Computed values

LiHf2N3 in No. 63 by GGA-PBE -> volumetric mass density 8.33 g/cc, E_coh per atom 6.52 eV atom⁻¹
KMo3Te9 in Cm by r²SCAN+rVV10 -> current spin polarization (I_maj − I_min)/(I_maj + I_min) 0.0 %, Fermi velocity (RMS average) 4.65 10⁵ m/s, minimum plasma energy ħω_p over all directions 0.38 eV, bulk resistivity times mean free path, ρ_0λ 71.9 10⁻¹⁶ Ω m², best-axis resistivity scaling figure of merit ρ_0 × λ 29.4 10⁻¹⁶ Ω m², ρλ figure of merit along the least favorable axis 793.8 10⁻¹⁶ Ω m²
TiTaNb2 in No. 225 by GGA-PBE -> total magnetic moment per atom 0.00 Bohr magnetons per atom
hcp Cd in P63/mmc, at 3 GPa by PET-OMat-S (machine-learned potential) -> volume per atom 21.2 Å³/atom [measured: Cd (P63/mmc) at ambient pressure: volume 21.59 Å³/atom (diffraction)]
Os3C4O4Br8 in P-1 by r²SCAN+rVV10 -> volumetric mass density 5.19 g/cc, decomposition energy (negative if stable) -21 meV/atom, E_coh per atom 4.78 eV atom⁻¹
SrAl7P in No. 107 by r²SCAN -> volume per atom 18.5 Å³/atom
lithium perrhenate (LiReO4) in No. 88 by r²SCAN (remark: without LO-TO splitting) -> maximum zone-center phonon frequency (no LO-TO splitting) 987 cm^-1
CdPbSe2 in No. 115 by GGA-PBE -> computed energy band gap 0.74 eV
NaMnSe2 in No. 6 by r²SCAN+rVV10 -> highest magnetic moment on any atom 4.07 Bohr magnetons, saturation magnetization 0.00 T
niobium arsenide (NbAs) in No. 109 by PET-OMAD-S (machine-learned potential) -> volume per atom 17.2 Å³/atom [measured: volume 17.39 Å³/atom (diffraction)]
CuInSe2 doped to 10^15 cm⁻³ with sodium and prepared at a growth temperature of 350 °C, a copper share of 1 and an anion share of 1 by VASP (PBEsol with hybrid band edges) -> log₁₀ of the free-hole density n_h in cm⁻³ 16.11, compensating charge density (log10 of the value in cm⁻³) 19.41, dopant chemical potential relative to saturation -0.246 eV
BaNd2FeO5 in No. 140 by r²SCAN+U (remark: 4f levels left out) -> computed E_g (direct) 2.09 eV
magnesium aluminum oxide (MgAl2O4) in No. 13 by r²SCAN -> volumetric mass density 3.57 g/cc, E_coh per atom 6.07 eV atom⁻¹ [measured: MgAl2O4 (Fd-3m): cohesive energy 6.101 eV per atom; MgAl2O4 (spinel, Fd-3m): density 3.58 g/cm³]
titanium (Ti) in No. 225, at 4 GPa by r²SCAN -> λ_e-ph 1.114, mean free path l_e of conduction electrons at 300 K 1.762 nm [measured: Ti (P63/mmc) at ambient pressure: electron–phonon coupling constant 0.38 (empirical, from tunnelling, Tc and specific heat)]
Hf2OsB2 in No. 127 by r²SCAN -> volumetric mass density 14.80 g/cc, E_coh per atom 7.54 eV atom⁻¹, DOS at the Fermi level 0.20 per eV per atom
ScBr3Cl6 in No. 148 by r²SCAN+rVV10 -> volumetric mass density 2.63 g/cc, E_coh per atom 2.65 eV atom⁻¹
TlSrI3 in R-3 by r²SCAN+rVV10 -> total magnetic moment per atom 0.00 Bohr magnetons per atom
distrontium cerate (Sr2CeO4) in No. 55 by r²SCAN -> shear modulus μ 50 GPa, Young's modulus E 129 GPa
LiBeBO3 in No. 9 by HSE -> computed E_g (direct) 8.53 eV
arsenopyrite-type RuSbTe, temperature: 300 by Boltzmann equation in PET-OMAD, on a structure that the potential relaxed and DFT didn't -> relative coherence contribution to the lattice thermal conductivity at 300 K (BTE, machine-learned potential) 1 %, 4ph share of the total scattering rate of heat-carrying phonons at 300 K (phonon BTE with an ML potential) 3 %, phonon mean free path at 50% cumulative lattice thermal conductivity at 300 K (BTE, machine-learning potential) 81.3 nm
CuAsP in No. 14 by r²SCAN -> ε_∞ 17.09, lowest optical phonon frequency at Γ 78 cm^-1, highest phonon frequency at Γ with the non-analytical term correction 373 cm^-1
InGaSeTe in No. 156, ultrathin sheet, 2 layers by LDA -> cleavage energy E_cl 0.16 J/m2
FeTeI7 in No. 160 by GGA-PBE -> highest magnetic moment on any atom 3.46 Bohr magnetons, saturation magnetization 0.00 T, energy gain of the FM state over the most stable alternative spin configuration -13 meV per magnetic atom
LiCrSe2 in No. 58 by r²SCAN -> volume per atom 17.7 Å³/atom